With r2SCAN+U, we obtain for MnFe2TiO6 [Pna21] an elastic shear modulus of 46 GPa and an E-modulus of 123 GPa.
With r2SCAN, we obtain for MgPtAsO6 [P-31c] (remark: metallic, and in good metals electrons carry most of the heat) a K/G of 1.89, a longitudinal sound velocity of 6.05 km s⁻¹, a shear wave velocity of 3.37 km s⁻¹, an average sound velocity of 3.75 km s⁻¹, a Debye temperature θD of 511 K and a κL,min of 1.5 W/m-K.
Calculations on CsYTeSe [R3m] with r2SCAN+rVV10 yield a volume per atom of 35 Å3/atom.
With r2SCAN, we obtain for Nb2Mo8Ga [C2/m] an interband part of Im ε(ω) at a photon energy of 0.5 eV of 139, an interband part of Im ε(ω) at a photon energy of 0.75 eV of 83, an interband part of Im ε(ω) at a photon energy of 1 eV of 65, an interband part of Im ε(ω) at a photon energy of 1.25 eV of 55, an interband part of Im ε(ω) at a photon energy of 1.5 eV of 46 and an interband part of Im ε(ω) at a photon energy of 2 eV of 34.
Calculations on a-NdScO3 deposited on Si with r2SCAN with hybrid band edges (remark: a learned potential made the glass; this method failed its lab check; 4f levels left out) yield a ΔEc (NdScO3 relative to Si) of 1.686 eV and a ΔEv (hole barrier) of 2.557 eV.
Calculations on BaAg2As2 [I4/mmm] (pressure: 4 GPa) with r2SCAN yield a relative volume variation of -5.399 %.
With r2SCAN + SOC, we obtain for cubic perovskite AgNbO3 a valence-band spin splitting of 0.00 meV, a VB spin-splitting coefficient α of 0.00 eV Å, a spin-orbit-induced spin splitting in the conduction band of 0.00 meV and a spin-splitting coefficient αCB of 0.00 eV Å.
With MACE-MPA-0 (machine-learned potential), we obtain for PdNiAuIn2 [P3m1] a volume per atom of 19 Å3/atom.
With HSE06, we obtain for Ag2HgSnS3Se [Cm] a computed Eg^dir of 0.864 eV and a harmonic mean of the directional hole effective masses of 0.304 m₀.
With r2SCAN, we obtain for FeCo2Ni [P4/mmm] a magnetic moment of 1.8 μ_B/atom.
Calculations on AgCu2TeS [P21/m] with r2SCAN yield an absolute value of eQV_zz/h at the sulfur nucleus of 2.90 MHz and a highest S NQR frequency of 1.46 MHz.
With r2SCAN, we obtain for TiCrNb16 [C2/m] a DOS within ~0.4 eV of EF of 1.341 states/eV per atom.
Calculations on ZnAl2S4(110) on Cu2O(110) with r2SCAN+rVV10 yield a work of separation W_sep of 1.08 J/m2, a smallest cross-interface atomic separation of 1.78 angstrom and an interface dipole of 0.93 eV.
With WC, we obtain for TiTaMoIr [F-43m] a computed bandgap energy of 0.0 eV.
With r2SCAN+rVV10, we obtain for Y2S [P4/nmm] a formation energy per atom of -1.5 eV atom⁻¹.
Calculations on Hg2MgTe3 [I4/mmm] with r2SCAN yield a volume per atom of 28 Å3/atom.
Calculations on In3UI2Cl6 [C2/m] with r2SCAN+U shifted to the HSE06 gap yield a computed E_onset − Eg of 0.04 eV, a direct absorption onset at α = 10 μm⁻¹ of 2.24 eV, a linear absorption coefficient (direct transitions, 589 nm) of 1.3 per μm and an ideal solar conversion efficiency of a 0.5 micron thick PV cell without phonon-assisted absorption of 12.5 %.
With r2SCAN, we obtain for Zn3Al2Se6 [R3] (calculated at 300 K) a lattice thermal conductivity (kL) of 6.6 W/m-K, a monoisotopic lattice thermal conductivity of 6.8 W/m-K, a polycrystalline lattice thermal conductivity (100 nm grain size) of 2.9 W/m-K, a lattice thermal diffusivity (D_lat) of 4.1 mm²/s, a CV/V of 1.60 MJ/(m³ K) and a Cv-weighted anharmonic phonon linewidth as % of frequency of 1.3.
Calculations on Ag2SiTe3 [Cmc21] with r2SCAN+rVV10 yield a gravimetric heat capacity at constant volume (298 K) of 0.227 J/g·K.
With r2SCAN+D3(BJ), we obtain for MoSSe [Cm] (+2.25% biaxial strain in the (100) plane) (remark: without LO-TO splitting) a highest-frequency Γ mode without LO–TO splitting of 429 1/cm. In the lab, MoSSe (Janus 2H-type monolayer, P3m1) shows a highest zone-centre phonon of 441 cm⁻¹ (monolayer, 298 K, Raman).
Calculations on MgSe2O7 [P-1] with HSE06 yield a computed smallest direct band-gap energy Eg,dir of 5.28 eV and a computed band gap with SOC of 5.28 eV.
Calculations on Mg5Au2Sn2 [Cmce] with r2SCAN yield a D(EF) of 0.31 per eV per atom.
Calculations on Ti2AlC [R-3m] with PBEsol+DMFT yield a largest lasting magnetic moment of any d shell in the paramagnetic regime of 0.077 Bohr magnetons, a largest instantaneous d-electron local moment of 1.550 Bohr magnetons and a mass enhancement m*/m of 1.101.
With PBEsol, we obtain for UCo2Pt2Sn [Imm2] (1 + 1 superlattice) (remark: doubtful) a magnetic moment of 0.1 μ_B/atom.